DFT results

AgCuGa2Te2S2 (space group C2) by r2SCAN+rVV10, harmonic, at constant volume → harmonic heat capacity at 298 K by r2SCAN 187.2 J/(mol K)
Ta₃Hf₂LiP₆ (space group P6₃/mcm) by r2SCAN, harmonic, at constant volume → harmonic heat capacity at 298 K by r2SCAN 263 J/(mol K)
V₂Ga₂PtTe₇ (space group P3m1) by r2SCAN+D4, harmonic, at constant volume → harmonic heat capacity at 298 K by r2SCAN 287 J/(mol K)
Zr₇CeSr₈O₂₄ (space group P1̄) by r2SCAN, harmonic, at constant volume → harmonic heat capacity at 298 K by r2SCAN 824 J/(mol K)
ScAu2Zn (space group Fm-3m), at: X by r2SCAN, harmonic, at constant volume → harmonic heat capacity at 298 K by r2SCAN 96.8 J/(mol K)
K2CdSnO4 (space group C2) by r2SCAN, harmonic, at constant volume → harmonic heat capacity at 298 K by r2SCAN 168.8 J/(mol K)
bcc elemental iron (Fe) (space group Im3̄m) by r2SCAN, harmonic, at constant volume → harmonic heat capacity at 298 K by r2SCAN 22.7 J/(mol K) [experiment: heat capacity = 25 J/(mol K)]
Ta2W2As (space group P4mm) by r2SCAN, harmonic, at constant volume → harmonic heat capacity at 298 K by r2SCAN 118.0 J/(mol K)
V2SiC (space group P63/mmc) by r2SCAN, harmonic, at constant volume → harmonic heat capacity at 298 K by r2SCAN 75.2 J/(mol K)
YAl₂ (yttrium dialuminide) (space group Fd3̄m) by r2SCAN, harmonic, at constant volume → harmonic heat capacity at 298 K by r2SCAN 68.4 J/(mol K)
Mg₃Ba₂F₁₀ (space group C2/m) by r2SCAN, harmonic, at constant volume → harmonic heat capacity at 298 K by r2SCAN 318 J/(mol K)
Ag₂Sr₃Li₅ (space group P4/mbm) by r2SCAN, harmonic, at constant volume → harmonic heat capacity at 298 K by r2SCAN 234 J/(mol K)
MgNb6O16 (space group P1) by r2SCAN, harmonic, at constant volume → harmonic heat capacity at 298 K by r2SCAN 426 J/(mol K)
KGa3 (space group I-4m2), element: K by r2SCAN, harmonic, at constant volume → harmonic heat capacity at 298 K by r2SCAN 96.0 J/(mol K)
rhombohedral aluminium trifluoride (AlF3) by r2SCAN, harmonic, at constant volume → harmonic heat capacity at 298 K by r2SCAN 73.6 J/(mol K) [experiment: heat capacity = 75.1 J/(mol K) (298 K)]
PbLa₃C (space group Pm3̄m) by r2SCAN, harmonic, at constant volume → harmonic heat capacity at 298 K by r2SCAN 119.5 J/(mol K)
Ga₃Te₄ (space group P4̄3m) by r2SCAN+rVV10, harmonic, at constant volume → harmonic heat capacity at 298 K by r2SCAN 169.4 J/(mol K)
Bi₇In₈Sb (space group F4̄3m) by r2SCAN+rVV10, harmonic, at constant volume → harmonic heat capacity at 298 K by r2SCAN 390 J/(mol K)
Co₃MnGe₂ (space group P3̄m1) by r2SCAN, harmonic, at constant volume → harmonic heat capacity at 298 K by r2SCAN 137.4 J/(mol K)
magnesium aluminium oxide spinel (MgAl2O4) (space group Fd3̄m) by r2SCAN, harmonic, at constant volume → harmonic heat capacity at 298 K by r2SCAN 114.8 J/(mol K) [experiment: heat capacity = 28 cal/(mol K) (288 to 319 K)]
orthorhombic lutetium orthoaluminate (LuAlO3) by r2SCAN, harmonic, at constant volume → harmonic heat capacity at 298 K by r2SCAN 90.0 J/(mol K)
GaGe₂Sb (space group R3m) by r2SCAN, harmonic, at constant volume → harmonic heat capacity at 298 K by r2SCAN 94.0 J/(mol K)
Al₂MgSiN₄ (space group Pmn2₁) by r2SCAN, harmonic, at constant volume → harmonic heat capacity at 298 K by r2SCAN 119.2 J/(mol K)
B2 CoFe (space group Pm3̄m) by r2SCAN, harmonic, at constant volume → harmonic heat capacity at 298 K by r2SCAN 44.8 J/(mol K)
AlGa₃Li₄Ge₄ (space group P4̄m2) by r2SCAN, harmonic, at constant volume → harmonic heat capacity at 298 K by r2SCAN 269 J/(mol K)
MoRu2 (space group C2/m) by r2SCAN, harmonic, at constant volume → harmonic heat capacity at 298 K by r2SCAN 70.2 J/(mol K)
A-lanthanum sesquioxide (La2O3) by r2SCAN, harmonic, at constant volume → harmonic heat capacity at 298 K by r2SCAN 107.5 J/(mol K) [experiment: heat capacity = 108.8 J/(mol K) (298.15 K, evaluated compilation)]
In₂Ba₅Sb₆ (space group Pbam) by r2SCAN, harmonic, at constant volume → harmonic heat capacity at 298 K by r2SCAN 318 J/(mol K)
Cs₂Te₂ (space group Pbam) by r2SCAN, harmonic, at constant volume → harmonic heat capacity at 298 K by r2SCAN 98.8 J/(mol K)
β-Zr₂N₂S by r2SCAN, harmonic, at constant volume → harmonic heat capacity at 298 K by r2SCAN 96.5 J/(mol K)
InMgF₅ (space group C2/c) by r2SCAN, harmonic, at constant volume → harmonic heat capacity at 298 K by r2SCAN 145.6 J/(mol K)
Ni₂B (dinickel boride) (space group I4/mcm) by r2SCAN, harmonic, at constant volume → harmonic heat capacity at 298 K by r2SCAN 61.5 J/(mol K) [experiment: heat capacity = 63.6 J/(mol K) (298 K)]